[mBJ] rutile SnO2, (001) in-plane biaxial strain of -1.5%: mean electron mass = 0.29 electron masses [expt.: unstrained SnO2 (rutile, P42/mnm): electron mass = 0.24 m_e]
[GGA-PBEsol] ordered Ga0.5Al0.5N (No. 160), at p = 4.5 GPa: mean electron mass = 0.23 electron masses
[PW91] Bi2O2Se (No. 139), (001) in-plane biaxial strain of +1.5%: mean electron mass = 0.16 electron masses [expt.: unstrained Bi2O2Se (tetragonal anti-ThCr2Si2 type, I4/mmm): electron mass = 0.17 m_e (single crystal, in the basal plane, Shubnikov-de Haas)]
[r²SCAN] Pb2SnTiS6 (No. 38): mean electron mass = 1.10 electron masses